DFT results

ThSiS (space group I4/mmm) by DFT-r2SCAN → volume 21.9 Å^3/atom
zinc-blende ZnSe, [111] axis strained uniaxially by -3% by PBEsol+U → volume 22.2 Å^3/atom [experiment: unstrained ZnSe (F-43m): volume = 22.76 Å³/atom (diffraction)]
tetragonal InSr4Ba (space group No. 123) by DFT-r2SCAN → volume 50.1 Å^3/atom
AlB2-type YB2 (space group No. 191) by DFT-PBEsol → volume 11.8 Å^3/atom [experiment: volume = 11.98 Å³/atom (diffraction)]
trigonal ZrGaTlCl6 (space group No. 163) by r²SCAN+rVV10 → volume 30.6 Å^3/atom
hexagonal Lu5Si3 (space group No. 193) by BLYP → volume 23.3 Å^3/atom [experiment: volume = 22.35 Å³/atom (diffraction)]
trigonal AgK2 (space group No. 164) by r²SCAN+rVV10 → volume 51.4 Å^3/atom
Sr2EuUO6 (space group P21/c) by DFT-r2SCAN → volume 15.8 Å^3/atom
orthorhombic Cu4YBa2O8 (space group No. 65) by optB86b-vdW → volume 13.4 Å^3/atom [experiment: volume = 13.49 Å³/atom (295 K, diffraction)]
trigonal Al3InSb2P2 (space group No. 156), [1-100] axis strained uniaxially by +1.5% by DFT-r2SCAN → volume 26.3 Å^3/atom
hexagonal CoMnGe (space group No. 189) by DFT-r2SCAN → volume 12.7 Å^3/atom
tetragonal AcFrF4 (space group No. 123) by DFT-r2SCAN → volume 21.7 Å^3/atom
hexagonal CdSe, pressurized to 2 GPa by PET-MAD-S 1.6 (machine-learned potential) → volume 27.8 Å^3/atom [experiment: CdSe (P63mc) at ambient pressure: volume = 28.05 Å³/atom (diffraction)]
monoclinic PuCu5Br12 (space group No. 12) by r²SCAN+rVV10 → volume 26.0 Å^3/atom
orthorhombic PdCs2F3Br (space group No. 38), biaxial ε∥ = -0.75%, (001) plane by DFT-r2SCAN → volume 25.9 Å^3/atom
InGa3PSb3 (space group P3m1), -1% uniaxial strain along [1-100] by PET-OMAD-S (machine-learned potential) → volume 27.6 Å^3/atom